* magnesium monoxide (space group P3m1, #156), +1.2% shear, axes [1-100] and [11-20]: GGA-PBEsol lowest optical phonon at the zone centre (negative if imaginary) 82.59 cm⁻¹, mean electronic relative permittivity 3.081, long-wavelength refractive index (mean over directions) 1.755 [measured: unstrained MgO (Fm-3m): electronic permittivity 3 (from n squared); unstrained MgO (periclase, Fm-3m): refractive index 1.74 (visible light)]
* rock-salt yttrium(III) nitride, carbon dopant on a nitrogen site: r²SCAN with HSE06 band edges unpaired electrons (charge 0) 1, unpaired electrons (charge -1) 0.00
* Ga2Al2NP3 (space group Cm, #8), +2% (100) biaxial strain: HSE calculated smallest direct gap 1.220 eV, hole mass (harmonic mean over directions) 0.280 m_e, energy relative to the unstrained cell 10.17 meV/atom, mean in-plane stress, positive in tension 4.502 GPa
* Mg(IO3)2 (space group P21), holes: r²SCAN + SOC (remark: The holes are so heavy that they may hop rather than move in bands, which the calculation assumes) highest power factor over relaxation time (300 K) 9.2 ×10¹⁰ W/(m K² s), highest power factor over relaxation time (600 K) 14 ×10¹⁰ W/(m K² s), highest power factor over relaxation time (900 K) 15 ×10¹⁰ W/(m K² s)
* ordered Mg0.75Hg0.25S (space group P-43m, #215), +2% (110) biaxial strain: PBEsol+D4 lowest optical phonon at the zone centre (negative if imaginary) 54.67 cm⁻¹, mean electronic relative permittivity 5.167, long-wavelength refractive index (mean over directions) 2.273
* tetragonal BaPbO3 (space group I4/mcm), -2% biaxial strain in the (100) plane: r²SCAN volume 15.4 Å³/atom [measured: unstrained BaPbO3 (C2/m): volume 15.47 Å³/atom (diffraction)]
* Sc3GaAl3Ge2 (space group P-62m, #189): GGA-PBEsol lowest optical phonon at the zone centre (negative if imaginary) 115.5 cm⁻¹, resistivity from phonons at 300 K (in the basal plane) 43.93 μΩ cm, resistivity from phonons at 300 K (along c) 60.44 μΩ cm, electron-phonon coupling constant λ 0.334, electrons' mean free path at 300 K 4.915 nm
* BaAg2GeF8 (space group P2/m, #10): r²SCAN energy above hull 87 meV/atom, cohesive energy 4.10 eV/atom, density 5.22 g/cm³